Calculated properties

Crystal  Symmetry  Case  Functional  Remark  Highest optical phonon frequency at Γ [1/cm]  observed
LaCuO3  #40  -  DFT (r2SCAN)  without LO-TO splitting  663  -
SiGe3O8  P-4  +2.4% biaxial strain in the (001) plane, other dimensions held  DFT (r2SCAN)  without LO-TO splitting  1049  -
Ir2Ag5  #12  -  hybrid DFT (HSE06)  without LO-TO splitting  193  -
MnOF2  #14  -  r2SCAN+U  without LO-TO splitting  1352  -
YGa3  #221  (001) in-plane biaxial strain of -2%  PET-MAD-S 1.6 (machine-learned potential)  without LO-TO splitting  209  -
NbPtAl2  #123  uniaxially strained by +1.5% along [001]  HISS  without LO-TO splitting  350  -
Hf2SnTe3H6  #8  -  DFT (PBEsol)  without LO-TO splitting  1212  -
In2AlP2Sb  #156  -  DFT (PBEsol)  without LO-TO splitting  340  -
delta-YDS  #62  -  DFT (r2SCAN)  without LO-TO splitting  1052  -
CsYTeSe  #160  in the CsAcTeSe lattice  DFT (PBEsol)  without LO-TO splitting  156  -
BaLaZrN3  #11  -  DFT (r2SCAN)  without LO-TO splitting  619  -
ordered Mg0.25Cd0.75Se  #215  -  r2SCAN+rVV10  without LO-TO splitting  282  -
Zr3VP4  #156  -  PET-OMat-S (machine-learned potential)  without LO-TO splitting  377  -
BaCaMg2Ge2  P-3m1  -  DFT (r2SCAN)  without LO-TO splitting  290  -
ordered W1.5Mo0.5Ru  #65  in the Nb3MoRu2 lattice  DFT (r2SCAN)  without LO-TO splitting  218  -
parakeldyshite (Na2ZrSi2O7)  P-1  -  DFT (r2SCAN)  without LO-TO splitting  1087  -
MgSe2  #166  (0001) in-plane biaxial strain of +2.4%  DFT (PBEsol)  without LO-TO splitting  273  -
Cd2HgSSe2  #156  -  PET-OMat-S (machine-learned potential)  without LO-TO splitting  237  -
Pt8AgAu  #10  -  SevenNet-l3i5 (machine-learned potential)  without LO-TO splitting  185  -
ordered PbGe0.4Si0.6  #160  -  PET-OMAD-S (machine-learned potential)  without LO-TO splitting  485  -
Eu4AgAs  #65  -  HSE06+D3(BJ)  without LO-TO splitting  127  -
Mg2PbSiP4  I-4  -  DFT (PBEsol)  without LO-TO splitting  459  -
RuRh2Pt  #119  -  PET-OMat-S (machine-learned potential)  without LO-TO splitting  204  -
In4AsP3  Pm-3m  +2% uniaxial strain along [110], other dimensions held  GFN1-xTB (tight binding)  without LO-TO splitting  277  -
LiCd2GaS4  #121  (001) in-plane biaxial strain of +1.5%  DFT (PBEsol)  without LO-TO splitting  340  -
bismuth sulfide iodide  #11  in the BiSBr lattice  rVV10  without LO-TO splitting  254  BiSI (orthorhombic paraelectric, Pnma): highest zone-centre phonon = 285 cm⁻¹ (film, Raman)
cubic antiperovskite lithium oxide bromide  -  -  DFT (r2SCAN)  without LO-TO splitting  463  -
Pb3GeSSe3  Cm  on the lattice of Pb3SnSSe3  hybrid DFT (HSE06)  without LO-TO splitting  193  -
LaRh2Si2N  #139  (100) in-plane biaxial strain of +1.5%  HISS  without LO-TO splitting  949  -
hexagonal tantalum disilicide  -  under 10 GPa pressure  DFT (PBEsol)  without LO-TO splitting  437  -
L12 Pt3Ag  -  uniaxially strained by +1% along [110]  PET-OMat-S (machine-learned potential)  without LO-TO splitting  186  -
rock-salt HgS  Fm-3m  -  PET-MAD-S 1.6 (machine-learned potential)  without LO-TO splitting  125  HgS (cinnabar, P3121): highest zone-centre phonon = 347.6 cm⁻¹ (powder, Raman spectroscopy)